3R-MoS<sub>2</sub> in R3m was studied in r²SCAN+rVV10, where its lattice thermal conductivity along the most conductive direction at room temperature (BTE, r2SCAN) equals 100.31 W/m·K and its Δκ<sub>L</sub>/κ<sub>L</sub> from natural to isotopically pure composition (r2SCAN+vdW, 300 K) equals 18.2 %. Al2CTe in I-42d was studied in DFT-r2SCAN, where its lattice thermal conductivity along the most conductive direction at room temperature (BTE, r2SCAN) equals 22.65 W/m·K. chalcopyrite CuGaTe2 in I-42d was studied in r²SCAN+rVV10, where its lattice thermal conductivity along the most conductive direction at room temperature (BTE, r2SCAN) equals 13.16 W/m·K. ordered Mg<sub>0.25</sub>Zn<sub>0.75</sub>Te in I-42m was studied in r²SCAN+rVV10, where its lattice thermal conductivity along the most conductive direction at room temperature (BTE, r2SCAN) equals 12.96 W/m·K. ordered Sc<sub>0.25</sub>Al<sub>0.75</sub>N in Pmn2<sub>1</sub> (temperature: 300) was studied in DFT-r2SCAN, where its lattice thermal conductivity along the most conductive direction at room temperature (BTE, r2SCAN) equals 67.38 W/m·K, its r2SCAN-BTE orientationally averaged lattice thermal conductivity at room temperature in the isotopically pure limit equals 61.49 W/m·K, its four-phonon contribution to the total scattering rate of heat-carrying phonons at room temperature (BTE, r2SCAN) equals 3.0 %, its phonon mean free path at 50% cumulative lattice thermal conductivity at room temperature (BTE, r2SCAN) equals 178.0 nm, its r2SCAN-BTE κ<sub>l</sub> ∥ a at room temperature equals 63.80 W/m·K and its lattice thermal conductivity along the b axis at room temperature (BTE, r2SCAN) equals 52.88 W/m·K. Within DFT-r2SCAN, Zn<sub>2</sub>CdTe<sub>3</sub> in Cc is found to have a lattice thermal conductivity along the most conductive direction at room temperature (BTE, r2SCAN) of 6.32 W/m·K and a bulk-normalised phonon thermal conductivity κ<sub>ph</sub>/κ<sub>ph</sub>,bulk at grain size d = 50 nm and T = 300 K (r2SCAN) of 34.1 %. Within r²SCAN+rVV10, ordered W<sub>0.5</sub>Mo<sub>0.5</sub>Te<sub>2</sub> in P-6m2 (temperature: 300) is found to have a lattice thermal conductivity along the most conductive direction at room temperature (BTE, r2SCAN) of 25.55 W/m·K, a r2SCAN-BTE orientationally averaged lattice thermal conductivity at room temperature in the isotopically pure limit of 18.49 W/m·K, a four-phonon contribution to the total scattering rate of heat-carrying phonons at room temperature (BTE, r2SCAN) of 3.2 %, a phonon mean free path at 50% cumulative lattice thermal conductivity at room temperature (BTE, r2SCAN) of 115.3 nm, a r2SCAN-BTE κ<sub>l</sub> ∥ a at room temperature of 25.55 W/m·K and a lattice thermal conductivity along the b axis at room temperature (BTE, r2SCAN) of 25.55 W/m·K. BeZnTe<sub>2</sub> in P-4m2 (temperature: 300) was studied in DFT-r2SCAN, where its lattice thermal conductivity along the most conductive direction at room temperature (BTE, r2SCAN) equals 21.30 W/m·K, its r2SCAN-BTE orientationally averaged lattice thermal conductivity at room temperature in the isotopically pure limit equals 22.05 W/m·K, its four-phonon contribution to the total scattering rate of heat-carrying phonons at room temperature (BTE, r2SCAN) equals 10.9 %, its phonon mean free path at 50% cumulative lattice thermal conductivity at room temperature (BTE, r2SCAN) equals 109.2 nm, its r2SCAN-BTE κ<sub>l</sub> ∥ a at room temperature equals 21.30 W/m·K and its lattice thermal conductivity along the b axis at room temperature (BTE, r2SCAN) equals 21.30 W/m·K. Within DFT-r2SCAN, CuAlTe2 in P-4m2 (temperature: 300) is found to have a lattice thermal conductivity along the most conductive direction at room temperature (BTE, r2SCAN) of 13.96 W/m·K, a r2SCAN-BTE orientationally averaged lattice thermal conductivity at room temperature in the isotopically pure limit of 13.29 W/m·K, a four-phonon contribution to the total scattering rate of heat-carrying phonons at room temperature (BTE, r2SCAN) of 18.6 %, a phonon mean free path at 50% cumulative lattice thermal conductivity at room temperature (BTE, r2SCAN) of 103.2 nm, a r2SCAN-BTE κ<sub>l</sub> ∥ a at room temperature of 13.96 W/m·K and a lattice thermal conductivity along the b axis at room temperature (BTE, r2SCAN) of 13.96 W/m·K. As measured, CuAlTe2 (I-42d) has a thermal conductivity of 5.6 W/(m K) (300 K, less the electrons' part). Within DFT-r2SCAN, GaZn<sub>2</sub>O<sub>2</sub>N in P3m1 (temperature: 300) is found to have a lattice thermal conductivity along the most conductive direction at room temperature (BTE, r2SCAN) of 47.71 W/m·K, a r2SCAN-BTE orientationally averaged lattice thermal conductivity at room temperature in the isotopically pure limit of 48.19 W/m·K, a four-phonon contribution to the total scattering rate of heat-carrying phonons at room temperature (BTE, r2SCAN) of 8.4 %, a phonon mean free path at 50% cumulative lattice thermal conductivity at room temperature (BTE, r2SCAN) of 134.9 nm, a r2SCAN-BTE κ<sub>l</sub> ∥ a at room temperature of 47.71 W/m·K and a lattice thermal conductivity along the b axis at room temperature (BTE, r2SCAN) of 47.71 W/m·K. Within r²SCAN+rVV10, Al<sub>2</sub>Bi<sub>4</sub>S<sub>9</sub> in P-3c1 is found to have a lattice thermal conductivity along the most conductive direction at room temperature (BTE, r2SCAN) of 1.43 W/m·K. Within DFT-r2SCAN, beta-NbON (temperature: 300) is found to have a lattice thermal conductivity along the most conductive direction at room temperature (BTE, r2SCAN) of 19.97 W/m·K, a r2SCAN-BTE orientationally averaged lattice thermal conductivity at room temperature in the isotopically pure limit of 19.27 W/m·K, a four-phonon contribution to the total scattering rate of heat-carrying phonons at room temperature (BTE, r2SCAN) of 2.6 %, a phonon mean free path at 50% cumulative lattice thermal conductivity at room temperature (BTE, r2SCAN) of 51.0 nm, a r2SCAN-BTE κ<sub>l</sub> ∥ a at room temperature of 18.28 W/m·K and a lattice thermal conductivity along the b axis at room temperature (BTE, r2SCAN) of 19.97 W/m·K. Within DFT-r2SCAN, CoBe<sub>3</sub>S<sub>4</sub> in I-42m (temperature: 300) (remark: without scattering by spins) is found to have a lattice thermal conductivity along the most conductive direction at room temperature (BTE, r2SCAN) of 45.79 W/m·K, a r2SCAN-BTE orientationally averaged lattice thermal conductivity at room temperature in the isotopically pure limit of 42.75 W/m·K, a r2SCAN-BTE κ<sub>l</sub> ∥ a at room temperature of 45.79 W/m·K, a lattice thermal conductivity along the b axis at room temperature (BTE, r2SCAN) of 45.79 W/m·K and a κ<sub>L</sub> along c at room temperature (r2SCAN-BTE) of 34.31 W/m·K. Ce<sub>2</sub>O<sub>2</sub>Se in P-3m1 (temperature: 300) was studied in DFT-r2SCAN (remark: without scattering by spins), where its lattice thermal conductivity along the most conductive direction at room temperature (BTE, r2SCAN) equals 7.50 W/m·K, its r2SCAN-BTE orientationally averaged lattice thermal conductivity at room temperature in the isotopically pure limit equals 7.46 W/m·K, its r2SCAN-BTE κ<sub>l</sub> ∥ a at room temperature equals 7.50 W/m·K, its lattice thermal conductivity along the b axis at room temperature (BTE, r2SCAN) equals 7.50 W/m·K and its κ<sub>L</sub> along c at room temperature (r2SCAN-BTE) equals 7.04 W/m·K. HfH<sub>2</sub>S in P-3m1 (temperature: 300) was studied in r²SCAN+rVV10, where its lattice thermal conductivity along the most conductive direction at room temperature (BTE, r2SCAN) equals 17.20 W/m·K, its r2SCAN-BTE orientationally averaged lattice thermal conductivity at room temperature in the isotopically pure limit equals 13.13 W/m·K, its four-phonon contribution to the total scattering rate of heat-carrying phonons at room temperature (BTE, r2SCAN) equals 8.6 %, its phonon mean free path at 50% cumulative lattice thermal conductivity at room temperature (BTE, r2SCAN) equals 45.4 nm, its r2SCAN-BTE κ<sub>l</sub> ∥ a at room temperature equals 17.20 W/m·K and its lattice thermal conductivity along the b axis at room temperature (BTE, r2SCAN) equals 17.20 W/m·K. La3YSc4O12 in Pm was studied in DFT-r2SCAN, where its lattice thermal conductivity along the most conductive direction at room temperature (BTE, r2SCAN) equals 4.18 W/m·K.